| formula | symmetry | case | method | atomic volume [Å^3/atom] | experiment |
|---|---|---|---|---|---|
| 21H-silicon carbide | - | under biaxial strain of -2% in the (0001) plane | r²SCAN+D3(BJ) | 9.9 | unstrained SiC (27-layer polytype, R3m): volume = 10.34 Å³/atom (diffraction) |
| Na2LaYTe4 | P2/m, monoclinic | - | LDA | 30.7 | - |
| Hf10Ge4Si8SbTe | Pmm2, orthorhombic | - | r2SCAN | 17.9 | - |
| Ba2CaYCo8O14 | P1, triclinic | - | r²SCAN+U | 13.6 | - |
| Ga2AsPO6 | R3m | - | r2SCAN | 12.5 | - |
| PdSiTe | P2_13, cubic | - | r2SCAN | 20.1 | - |
| FrDyCdSe3 | Cmcm | - | r²SCAN+rVV10 | 31.6 | - |
| KSr2NpBr8 | P2/m, monoclinic | - | r²SCAN+rVV10 | 37.2 | - |
| Ni2Al3 | P6_3/mmc, hexagonal | - | rMS-RPBEl | 14.7 | - |
| AlCrSbO6 | P4_2nm, tetragonal | - | r²SCAN+U | 9.9 | - |
| YHfAu6 | P21/m | - | r2SCAN | 18.9 | - |
| CaMgSn6 | P4/mmm, tetragonal | - | r2SCAN | 26.1 | - |
| ordered ZnSe0.5S0.25Te0.25 | I-42m, tetragonal | - | HSE06 | 23.6 | - |
| SrAl | Cmcm, orthorhombic | - | r2SCAN | 33.9 | - |
| Ti6GaC | R-3, rhombohedral | - | r2SCAN | 15.5 | - |
| BaSr2SnO5 | Immm, orthorhombic | - | r2SCAN | 16.1 | - |
| Mg2ZnSb2 | P3m1, trigonal | - | r2SCAN | 24.7 | - |
| zirconium tin carbide MAX phase | - | - | HSEsol | 17.5 | - |
| ordered Sr0.5Ca0.5ZnSn | P3m1, trigonal | - | PBEsol | 24.3 | - |
| LiC2S2 | C2/m, monoclinic | - | PBEsol | 17.9 | - |
| Ti2Se | P6_3/mmc, hexagonal | - | LDA | 16.6 | Ti2Se (Pnnm): volume = 16.46 Å³/atom (diffraction) |
| Cs2RbBr3F6 | C2/m, monoclinic | - | r²SCANh | 29.6 | - |
| Cr2CN | Ama2 | - | PET-OMat-S (machine-learned potential) | 8.3 | - |
| HfTa2MoC4 | C2/m, monoclinic | - | r2SCAN | 11.2 | - |